First-principles data

Q: What does PBEsol give for Ca2SSe in R3m?
A: The lowest zone-center optical phonon frequency (negative if imaginary) is 128.8 cm⁻¹, the average lattice thermal conductivity at 300 K is 5.632 W/m·K, the lattice thermal conductivity perpendicular to the c axis at 300 K is 6.097 W/m·K, the κ<sub>L</sub> along the c axis at 300 K is 4.701 W/m·K and the Tr(κ<sub>L</sub>)/3 at 300 K with zero isotopic mass variance is 5.845 W/m·K.

Q: What does r²SCAN0 give for CsCl-type GaRh?
A: The V/N is 13.2 Å3/atom.
Experimentally, it has a volume of 13.55 Å³/atom (diffraction).